Calculated properties

Q: What does PET-MAD, by thermodynamic integration give for ScPt2Al (P63/mmc)?
A: The melting point predicted by a universal machine-learning interatomic potential is 1267 K, the melting enthalpy ΔHm from a foundation-model potential is 60.0 kJ/mol and the ΔV/V on melting (uMLIP) is 0.9 %.

Q: What does PBEsol give for CaGaSiH (P3m1)?
A: The frequency of the lowest Γ-point optical mode (negative values denote imaginary frequencies) is 161.1 cm-1, the isotropically averaged linear thermal expansion coefficient (TEC) at 300 K is 14.32 ×10⁻⁶ K⁻¹, the linear thermal expansion coefficient perpendicular to the c axis at 300 K is 9.202 ×10⁻⁶ K⁻¹, the αc at 300 K is 24.56 ×10⁻⁶ K⁻¹, the Grüneisen parameter at 300 K is 1.219 and the constant-pressure heat capacity at 300 K is 76.04 J/(mol K).

Task: estimate the PET-OMAD-S (machine-learned potential) result for Li2RhIn (F-43m).
Answer: frequency of the lowest Γ-point optical mode (negative values denote imaginary frequencies) 164.1 cm-1, isotropically averaged linear thermal expansion coefficient (TEC) at 300 K 14.52 ×10⁻⁶ K⁻¹, Grüneisen parameter at 300 K 1.403, constant-pressure heat capacity at 300 K 90.36 J/(mol K) and standard entropy at 298.15 K 116.48 J/(mol K)

Q: What does PBEsol, harmonic give for BaCu2ThTe4 (C2/m) (element: Cu)?
A: The PBEsol first phonon gap edge ratio (upper/lower, 1 if gapless) is 1, the phonon zero-point energy (ZPE) with the PBEsol functional is 18.3 meV atom⁻¹, the phonon entropy at 298 K calculated with the PBEsol functional is 375.2 J/(mol K), the PBEsol copper phonon band center is 106 cm-1, the mean force constant of Cu (PBEsol) is 50 N/m and the one-dimensional root mean square displacement of copper atoms at 0 K (PBEsol) is 0.0583 Å.

Q: What does r2SCAN, harmonic, at constant volume give for WReAl (P4/nmm)?
A: The lattice specific heat at 298 K in the harmonic approximation (r2SCAN) is 67.5 J/(mol K).

Task: estimate the PBEsol, harmonic, at constant volume result for KCdP (P-6m2) (element: K).
Answer: isochoric heat capacity at T = 298 K from harmonic lattice dynamics (DFT-PBEsol) 71.1 J/(mol K)

Q: What does r2SCAN, quasi-harmonic to first order, at constant pressure, with the electrons' part, if any give for wurtzite magnesium sulfide (MgS)?
A: The CP (r²SCAN, T = 300 K) is 43.8 J/(mol K).
Experimentally, MgS (Fm-3m) has a heat capacity of 45.6 J/(mol K) (298 K).

Q: What does PBEsol, harmonic, at constant volume give for LuTcB4 (Cmmm)?
A: The isochoric heat capacity at T = 298 K from harmonic lattice dynamics (DFT-PBEsol) is 97.8 J/(mol K).

Q: What does LDA give for 2H-aluminum nitride (AlN)?
A: The standard entropy at 298.15 K is 20.30 J/(mol K).
In experiments on it, the standard entropy is 4.804 cal/(mol K) (single crystal, 298.15 K, low-temperature calorimetry).

Q: What does PBEsol give for Na2HgO2 (I4/mmm)?
A: The frequency of the lowest Γ-point optical mode (negative values denote imaginary frequencies) is 103.9 cm-1, the isotropically averaged linear thermal expansion coefficient (TEC) at 300 K is 26.57 ×10⁻⁶ K⁻¹, the linear thermal expansion coefficient perpendicular to the c axis at 300 K is 35.66 ×10⁻⁶ K⁻¹, the αc at 300 K is 8.380 ×10⁻⁶ K⁻¹, the Grüneisen parameter at 300 K is 1.497 and the constant-pressure heat capacity at 300 K is 112.95 J/(mol K).

Task: estimate the PBE result for Al2SbAs (P-4m2).
Answer: isotropically averaged linear thermal expansion coefficient (TEC) at 300 K 5.131 ×10⁻⁶ K⁻¹, Grüneisen parameter at 300 K 0.624, constant-pressure heat capacity at 300 K 90.64 J/(mol K) and standard entropy at 298.15 K 123.00 J/(mol K)

Task: estimate the PBEsol result for xenotime-type lutetium phosphate (LuPO4).
Answer: frequency of the lowest Γ-point optical mode (negative values denote imaginary frequencies) 112.5 cm-1, isotropically averaged linear thermal expansion coefficient (TEC) at 300 K 4.527 ×10⁻⁶ K⁻¹, linear thermal expansion coefficient perpendicular to the c axis at 300 K 4.159 ×10⁻⁶ K⁻¹, αc at 300 K 5.263 ×10⁻⁶ K⁻¹, Grüneisen parameter at 300 K 0.858 and constant-pressure heat capacity at 300 K 100.98 J/(mol K)
Experiment gives LuPO4 (I41/amd) a linear thermal expansion coefficient of 6.2 10⁻⁶/K (zircon, 293 to 1273 K, dilatometer), a linear thermal expansion coefficient of 6 10⁻⁶/K (in the basal plane, 298 to 1273 K, high-temperature powder XRD), a linear thermal expansion coefficient of 7.2 10⁻⁶/K (along c, 298 to 1273 K, high-temperature powder XRD) and a heat capacity of 99.72 J/(mol K) (298.15 K, fit to adiabatic and drop calorimetry).

Task: estimate the PET-OMAD-S (machine-learned potential) result for PbSnS2 (R-3m).
Answer: standard entropy at 298.15 K 177.88 J/(mol K)

Task: estimate the PET-OMAD-S (machine-learned potential) result for rock salt silver bromide (AgBr) (Fm-3m).
Answer: isotropically averaged linear thermal expansion coefficient (TEC) at 300 K 27.15 ×10⁻⁶ K⁻¹, Grüneisen parameter at 300 K 2.299, constant-pressure heat capacity at 300 K 52.00 J/(mol K) and standard entropy at 298.15 K 105.90 J/(mol K)
Experiment gives it a linear thermal expansion coefficient of 34.8 10⁻⁶/K, a Grüneisen parameter of 2.28 (expansion), a heat capacity of 52.38 J/(mol K) (298 K) and a standard entropy of 107.1 J/(mol K) (bromargyrite, 298 K).

Task: estimate the LDA result for sodium telluride (Na2Te) (Fm-3m).
Answer: isotropically averaged linear thermal expansion coefficient (TEC) at 300 K 24.29 ×10⁻⁶ K⁻¹, Grüneisen parameter at 300 K 1.274, constant-pressure heat capacity at 300 K 74.34 J/(mol K) and standard entropy at 298.15 K 121.05 J/(mol K)
In the lab, Na2Te (Fm-3m) shows a heat capacity of 77.3 J/(mol K) (C1 type, 298.15 K).

Q: What does r2SCAN+rVV10, harmonic, at constant volume give for SbIO6 (R-3) (element: Sb)?
A: The lattice specific heat at 298 K in the harmonic approximation (r2SCAN) is 141.6 J/(mol K).

Q: What does PET-OMAD-S (machine-learned potential) give for cubic indium nitride (InN)?
A: The isotropically averaged linear thermal expansion coefficient (TEC) at 300 K is 4.025 ×10⁻⁶ K⁻¹, the Grüneisen parameter at 300 K is 0.753, the constant-pressure heat capacity at 300 K is 39.36 J/(mol K) and the standard entropy at 298.15 K is 46.16 J/(mol K).
In the lab, InN (P63mc) shows a heat capacity of 41.2 J/(mol K) (298 K) and a standard entropy of 10.4 cal/(mol K) (298.15 K). In the lab, InN (wurtzite, P63mc) shows a linear thermal expansion coefficient of 3.8 10⁻⁶/K (298 K).

Task: estimate the harmonic phonons (PBEsol, with r2SCAN's Born charges) result for CsK2Zn3As3 (P63/mcm) (element: K).
Answer: PBEsol first phonon gap edge ratio (upper/lower, 1 if gapless) 1.05, phonon zero-point energy (ZPE) with the PBEsol functional 22.8 meV atom⁻¹, phonon entropy at 298 K calculated with the PBEsol functional 378.0 J/(mol K), isochoric heat capacity at T = 298 K from harmonic lattice dynamics (DFT-PBEsol) 216.0 J/(mol K), PBEsol potassium phonon band center 95 cm-1 and mean force constant of K (PBEsol) 21 N/m

Task: estimate the PBEsol result for MgZnTe2 (P3m1).
Answer: frequency of the lowest Γ-point optical mode (negative values denote imaginary frequencies) 35.07 cm-1, isotropically averaged linear thermal expansion coefficient (TEC) at 300 K 5.649 ×10⁻⁶ K⁻¹, linear thermal expansion coefficient perpendicular to the c axis at 300 K 7.527 ×10⁻⁶ K⁻¹, αc at 300 K 1.891 ×10⁻⁶ K⁻¹, Grüneisen parameter at 300 K 0.551 and constant-pressure heat capacity at 300 K 95.24 J/(mol K)

Q: What does PET-OMAD-S (machine-learned potential) give for hcp Hf (P63/mmc)?
A: The frequency of the lowest Γ-point optical mode (negative values denote imaginary frequencies) is 76.24 cm-1, the isotropically averaged linear thermal expansion coefficient (TEC) at 300 K is 7.683 ×10⁻⁶ K⁻¹, the Grüneisen parameter at 300 K is 1.167, the constant-pressure heat capacity at 300 K is 24.69 J/(mol K) and the standard entropy at 298.15 K is 45.84 J/(mol K).
Experiment gives it a linear thermal expansion coefficient of 5.9 10⁻⁶/K (polycrystal, 298 K, CRC Handbook value), a Grüneisen parameter of 1, a heat capacity of 6.15 cal/(mol K) (hcp, 298.15 K) and a standard entropy of 43.6 J/(mol K) (298 K).

Task: estimate the r2SCAN, harmonic, at constant volume result for SmPdSn (Pnma).
Answer: lattice specific heat at 298 K in the harmonic approximation (r2SCAN) 72.9 J/(mol K)

Task: estimate the PET-OMAD-S (machine-learned potential) result for defect chalcopyrite ZnGa2Se4 (I-4).
Answer: isotropically averaged linear thermal expansion coefficient (TEC) at 300 K 10.98 ×10⁻⁶ K⁻¹, Grüneisen parameter at 300 K 0.807, constant-pressure heat capacity at 300 K 166.60 J/(mol K) and standard entropy at 298.15 K 254.80 J/(mol K)
In experiments on ZnGa2Se4 (phase not stated), the heat capacity is 166.6 J/(mol K) (300 K, smoothed values).

Q: What does PBEsol+DMFT at 600 K, paramagnetic give for distrontium rhodate (Cmce) (double counting: following, kelvin: 600)?
A: The paramagnetic DMFT band gap is 0.0 eV, the DFT+DMFT mass enhancement factor is 1.6, the DMFT Sommerfeld coefficient per mole of formula units is 21.3 mJ/(mol K²), the largest PM-state long-lived site magnetic moment along one axis calculated with DMFT is 0.5 μB and the largest DMFT instantaneous local moment m_inst along the spin quantisation axis is 1.40 μB.
In the lab, Sr2RhO4 (I41/acd) shows a Sommerfeld coefficient of 17.71 mJ/(mol K²) (from 1.5 to 7 K, from the heat capacity, on a single crystal).

Task: estimate the a learned potential, harmonic, on a structure that the potential relaxed and DFT didn't result for Mg2B3H13 (C2).
Answer: edge ratio ν_high/ν_low of the lowest-lying vibrational band gap predicted by an ML potential (1 for a gapless spectrum) 1.21, ZPE (MLIP) 200.1 meV atom⁻¹ and harmonic lattice entropy at 298 K from ML force field phonons 209 J/(mol K)